DFT results

tantalum niobium platinum sulfide (Ta2NbPtS8) (Pmm2) by TM (remark: doubtful: it includes the strain energy of another functional's geometry) -> ΔHf -0.9 eV per atom
hexagonal VSi2 by vdW-DF2 -> ΔHf 0.0 eV per atom [measured: formation enthalpy = -112 kJ/mol (by high-temperature calorimetry)]